| crystal | symmetry | system | functional | remark | result | measured |
|---|---|---|---|---|---|---|
| Cr5Nb2W2O18 | P42nm | - | r²SCAN+U | - | spin polarisation of the current along its most favourable direction 0.00 %; maximum altermagnetic spin splitting 0.00 eV; avg. altermagnetic splitting ΔE_avg 0.000 eV; energy of the lowest non-altermagnetic order relative to the lowest altermagnetic order -1.5 meV per magnetic atom | - |
| ZnAl2Se4 | I4122 | - | DFT-r2SCAN | - | crystallographic density Dx 3.86 g/cm3; energy relative to the most stable decomposition products 85 meV atom⁻¹; crystal binding energy relative to isolated atoms 3.59 eV/atom | ZnAl2Se4 (I-4): density = 4.37 g/cm³ (direct experimental density, not x-ray) |
| InZrSe2 | C2/m | - | r²SCAN+rVV10 | - | average volume per atom 26 Å3/atom | - |
| Cu2GaAlTe4 | I-42m | - | r²SCAN+rVV10 and r²SCAN | - | mean energy of the longitudinal polar phonons 29 meV | - |
| YGa2Al | Pnma | - | DFT-r2SCAN | - | number of electrons in occupied 3p states per Al atom 2.0; barycentre of the filled part of the Al 3p band referenced to the Fermi energy -4.27 eV | - |
| Co2Pt7 | P-31m | - | DFT-r2SCAN | - | D(E) averaged from about 0.2 eV below to about 0.2 eV above EF 0.815 states/eV per atom; DOS spin polarization near EF -36.25 %; maximum site-projected spin moment 2.275 μB | - |
| an amorphous solid of 30.0% CaO, 10.0% Al2O3, 60.0% SiO2 by moles | - | - | r²SCAN+rVV10 | a learned potential made the glass; this method failed its lab check; its conductivities tend to be low | κAF at room temperature 0.871 W/(m K); heat diffusivity at room temperature 0.436 mm²/s | - |
| SnNb2GaSb2 | P-4m2 | - | DFT-PBEsol | without LO-TO splitting | highest Γ-point phonon frequency 237 cm^-1 | - |
| LaH2I | P-3m1 | +5.4% shear strain between [11-20] and [0001] | r²SCAN+D3(BJ) | - | elastic strain energy 1.431 meV atom⁻¹; shearing stress 0.379 GPa | - |
| CuMgPtO4 | Imma | - | DFT-r2SCAN | has imaginary modes; may be too low, without LO-TO splitting | max. phonon frequency 631 cm^-1 | - |
| YCu11Zn | C2/m | - | DFT-r2SCAN | - | average Bader volume of Y 14.7 Å^3; average Bader volume of Cu 13.0 Å^3; average Bader volume of Zn 12.3 Å^3 | - |
| Ca5Au2 | C2/c | - | r²SCAN+D3(BJ)-ATM | - | average volume per atom 31 Å3/atom | volume = 31.50 Å³/atom (diffraction) |